Computed values

- Th2HfPt3Sn3 in Imm2: DFT-HSE06 computed min. direct gap 1.18 eV
- Ti3Ge in Cmcm: DFT-r2SCAN E_f -0.46 eV/atom
- Hg2Cd(TeO3)2 in R3: DFT-r2SCAN crystallographic density Dx 6.66 g cm⁻³, cohesive energy per atom 2.99 eV/atom
- rock salt thallium chloride: DFT (LDA) computed electronic band gap 1.70 eV; vs experiment: TlCl (Pm-3m): band gap 3.2 eV (single crystal, luminescence excitation spectra)
- Li2AuSb in P63/mmc: r2SCAN with spin-orbit coupling band gap calculated with r2SCAN including spin-orbit coupling 0.00 eV, topological gap Δ_topo at the r2SCAN level 0.00 eV
- GaBPSb in P3m1: GW (G₀W₀@PBEsol) computed electronic band gap 1.23 eV
- calcium chloride (CaCl2) in R-3m: r2SCAN+rVV10 net spin moment 0.00 μB/atom
- Na3ScBr6 in R-3: DFT-HSE06 computed min. direct gap 4.68 eV
- titanium orthosilicate (TiSiO4) in I41/amd, spin polarisation off: r2SCAN+rVV10 atomic volume 9.6 Å³/atom
- Ba2HfSnO6 in P4/mmm: DFT-r2SCAN atomic volume 14.3 Å³/atom
- BN in Fmm2, sheet, 2 layers: optB88-vdW cleaving energy 0.45 J/m^2
- CsNiO2 in Cmce: PBE+U largest atom-resolved magnetic moment 1.76 μB, spontaneous magnetization 0.00 T, ferromagnetic stabilization energy relative to the lowest competing magnetic order -141 meV per magnetic atom
- zinc blende ZnTe: HSE06@PBE computed minimum vertical band gap 2.212 eV; vs experiment: band gap 2.26 eV (298 K)
- α-magnesium antimonide: r2SCAN+rVV10 atomic volume 25.9 Å³/atom; vs experiment: volume 26.18 Å³/atom (diffraction)
- Si: the Si(001) surface with 2 Cl and 1 Si added, structure 3c8265: DFT-r2SCAN energy change from the start -0.88 eV
- MoVC2 in R-3m: DFT-r2SCAN atomic volume 9.6 Å³/atom
- LaRhSi3 in I4mm: DFT-PBEsol fully quasi-harmonic average linear thermal expansivity at 300 K using the PBEsol functional 9.1 10⁻⁶/K, magnitude ratio of negative to positive mode contributions to the CTE at 300 K (PBEsol) 0.0 %
- TiFeCo2 in P4/mmm: DFT-r2SCAN E_f -0.30 eV/atom
- Sr2CaRuO6 in P21/c: DFT-PBE crystallographic density Dx 4.91 g cm⁻³, formation energy ΔEcp relative to the most competing phases -36 meV/atom, cohesive energy per atom 5.25 eV/atom, density of states at the Fermi level 0.58 per eV per atom
- YTh2O in P-3m1: DFT-r2SCAN largest atom-resolved magnetic moment 0.04 μB, spontaneous magnetization 0.02 T, absolute spin polarisation at the Fermi level 4 %, ferromagnetic stabilization energy relative to the lowest competing magnetic order 42 meV per magnetic atom
- A15 Zr3Sn in Pm-3n: DFT-r2SCAN E_f -0.41 eV/atom
- vanadium diantimonide (VSb2) in I4/mcm: DFT-PBE net spin moment 0.00 μB/atom
- CaNbO3(OH) in P21: DFT-r2SCAN (remark: without LO-TO splitting) top zone-centre optical mode 3450 cm^-1
- Rb2Au3Te3 in P-62m: r2SCAN+rVV10 net spin moment 0.00 μB/atom